BeAg₂SnO₄ (I4̄) by MACE-MPA-0 (machine-learned potential) (remark: without LO-TO splitting) -> maximum zone-center phonon frequency (no LO-TO splitting) 663 cm^-1
Y$_{5}$Ge$_{3}$C (P6$_{3}$/mcm, hexagonal) by DFT-r2SCAN (remark: has imaginary modes; without LO-TO splitting) -> maximum zone-center phonon frequency (no LO-TO splitting) 565 cm^-1
HgTeO$_{3}$ (P-1, triclinic) by DFT-r2SCAN (remark: without LO-TO splitting) -> maximum zone-center phonon frequency (no LO-TO splitting) 726 cm^-1
Ba$_{2}$PbF$_{6}$ (Immm, orthorhombic) by DFT-PBEsol (remark: without LO-TO splitting) -> maximum zone-center phonon frequency (no LO-TO splitting) 308 cm^-1
Gd$_{2}$CuO$_{4}$ (I4/mmm, tetragonal) by r2SCAN+U (remark: without LO-TO splitting) -> maximum zone-center phonon frequency (no LO-TO splitting) 562 cm^-1; vs observed: highest zone-centre phonon = 545 cm⁻¹ (single crystal, 300 K, infrared reflectance)
Ca$_{4}$MgS$_{5}$ (Immm, orthorhombic) by DFT-r2SCAN (remark: without LO-TO splitting) -> maximum zone-center phonon frequency (no LO-TO splitting) 328 cm^-1
Ca$_{2}$LaInTe$_{4}$ (P2/m, monoclinic) by r2SCAN+rVV10 (remark: without LO-TO splitting) -> maximum zone-center phonon frequency (no LO-TO splitting) 192 cm^-1
K$_{2}$ZrF$_{6}$ (Cmcm, orthorhombic) by DFT-r2SCAN (remark: has imaginary modes; without LO-TO splitting) -> maximum zone-center phonon frequency (no LO-TO splitting) 542 cm^-1
Re$_{3}$Si$_{4}$ (I4/mmm, tetragonal), at p = 16 GPa by DFT-r2SCAN (remark: without LO-TO splitting) -> maximum zone-center phonon frequency (no LO-TO splitting) 473 cm^-1
LaPbSbO6 (P312), at 15 GPa by BLYP (remark: without LO-TO splitting) -> maximum zone-center phonon frequency (no LO-TO splitting) 673 cm^-1
TiTa$_{2}$Nb$_{3}$ (P4/mmm, tetragonal), [110] axis strained uniaxially by -3% by DFT-r2SCAN (remark: without LO-TO splitting) -> maximum zone-center phonon frequency (no LO-TO splitting) 216 cm^-1
Ca$_{2}$TiNbO$_{6}$ (P2$_{1}$/m, monoclinic) by r2SCAN+U (remark: without LO-TO splitting) -> maximum zone-center phonon frequency (no LO-TO splitting) 796 cm^-1
Ir$_{2}$AgAuSn$_{8}$ (I4/mmm, tetragonal), +2.25% [001]/[100] shear strain by DFT-r2SCAN (remark: without LO-TO splitting) -> maximum zone-center phonon frequency (no LO-TO splitting) 169 cm^-1
Y$_{2}$AlSi$_{2}$ (Immm, orthorhombic), biaxially strained by +1% in the (001) plane by PET-OMAD-S (machine-learned potential) (remark: without LO-TO splitting) -> maximum zone-center phonon frequency (no LO-TO splitting) 374 cm^-1
RuGa$_{2}$ (I4/mmm, tetragonal) by DFT-PBEsol (remark: without LO-TO splitting) -> maximum zone-center phonon frequency (no LO-TO splitting) 254 cm^-1
BiCu$_{3}$O$_{2}$(SeO$_{3}$)$_{2}$Cl (Pmmn, orthorhombic) by r2SCAN+rVV10 (remark: without LO-TO splitting) -> maximum zone-center phonon frequency (no LO-TO splitting) 835 cm^-1
Ba4SbPO (I4mm) by r2SCAN+rVV10 (remark: without LO-TO splitting) -> maximum zone-center phonon frequency (no LO-TO splitting) 272 cm^-1
CoSnS (P2$_{1}$/c, monoclinic) by DFT-r2SCAN (remark: without LO-TO splitting) -> maximum zone-center phonon frequency (no LO-TO splitting) 412 cm^-1
Li4TlF7 (F-43m) by DFT-r2SCAN (remark: without LO-TO splitting) -> maximum zone-center phonon frequency (no LO-TO splitting) 594 cm^-1
SrNiRuGe2 (I-4m2), -3% biaxial strain in the (001) plane by DFT-PBEsol (remark: without LO-TO splitting) -> maximum zone-center phonon frequency (no LO-TO splitting) 303 cm^-1
La$_{3}$Ru$_{8}$B$_{6}$ (Fmmm, orthorhombic) by DFT-r2SCAN (remark: has imaginary modes; without LO-TO splitting) -> maximum zone-center phonon frequency (no LO-TO splitting) 635 cm^-1
Sc2S (P4/nmm) by vdW-DF2 (remark: without LO-TO splitting) -> maximum zone-center phonon frequency (no LO-TO splitting) 314 cm^-1
ZnO (P3m1, trigonal), biaxially strained by +1.2% in the (0001) plane by Tersoff (force field) (remark: without LO-TO splitting) -> maximum zone-center phonon frequency (no LO-TO splitting) 652 cm^-1; vs observed: unstrained ZnO (P63mc): highest zone-centre phonon = 551.7 cm⁻¹ (single crystal, 10 K, inelastic neutron scattering)
BiAlF$_{6}$ (R-3, rhombohedral), at p = 8 GPa by DFT-PBEsol (remark: without LO-TO splitting) -> maximum zone-center phonon frequency (no LO-TO splitting) 596 cm^-1
Ba$_{4}$SrAu$_{2}$S$_{7}$O (Cm, monoclinic), biaxially strained by +3% in the (100) plane by DFT-r2SCAN (remark: without LO-TO splitting) -> maximum zone-center phonon frequency (no LO-TO splitting) 488 cm^-1
Nb$_{5}$Mo$_{3}$ (Cmmm, orthorhombic) by SevenNet-0 (machine-learned potential) (remark: without LO-TO splitting) -> maximum zone-center phonon frequency (no LO-TO splitting) 193 cm^-1
RbSm$_{2}$CuS$_{4}$ (Cmcm, orthorhombic) by DFT-r2SCAN (remark: without LO-TO splitting) -> maximum zone-center phonon frequency (no LO-TO splitting) 324 cm^-1
HfCu$_{3}$S$_{4}$ (P-43m, cubic), keeping the HfAg$_{3}$S$_{4}$ lattice by PET-OMat-S (machine-learned potential) (remark: without LO-TO splitting) -> maximum zone-center phonon frequency (no LO-TO splitting) 383 cm^-1
FeSi (P6/mmm, hexagonal), keeping the FeGe lattice by DFT-HSE06 (remark: without LO-TO splitting) -> maximum zone-center phonon frequency (no LO-TO splitting) 332 cm^-1; vs observed: unstrained FeSi (cubic B20, P213): highest zone-centre phonon = 454 cm⁻¹ (single crystal, 4 K, far-infrared reflectivity)
Pd10AlGaAs2 (I4/mmm) by DFT-PBEsol (remark: without LO-TO splitting) -> maximum zone-center phonon frequency (no LO-TO splitting) 277 cm^-1
BaSr$_{3}$S$_{4}$ (P4/mmm, tetragonal) by r2SCAN+rVV10 (remark: without LO-TO splitting) -> maximum zone-center phonon frequency (no LO-TO splitting) 259 cm^-1
Pt$_{5}$Al$_{3}$ (Cmmm, orthorhombic) by DFT-HSE06 (remark: without LO-TO splitting) -> maximum zone-center phonon frequency (no LO-TO splitting) 373 cm^-1